Calculated properties

| Compound | Space group | Theory | Volume per atom [Å3/atom] | observed |
|---|---|---|---|---|
| orthorhombic In2Ba2Se5 | Pbca | DFT-r2SCAN | 31.6 | volume = 30.57 Å³/atom (diffraction) |